Laboratory data

In the laboratory, Mg3N2 (D5_3 (bixbyite type), Ia-3, Z = 16, diffraction) shows a volume of the conventional unit cell of 988 Å³.
According to lab measurements, EuB6 (CaB6 type, Pm-3m, 7 atoms per cell) has a volume of the conventional unit cell of 72.77 Å³.
According to lab measurements, Ag (Fm-3m, 4 atoms per cell, diffraction) has a volume of the conventional unit cell of 68.23 Å³.
In the laboratory, Ag2Te2O7 (Imma, 44 atoms per cell) shows a volume of the conventional unit cell of 560.3 Å³.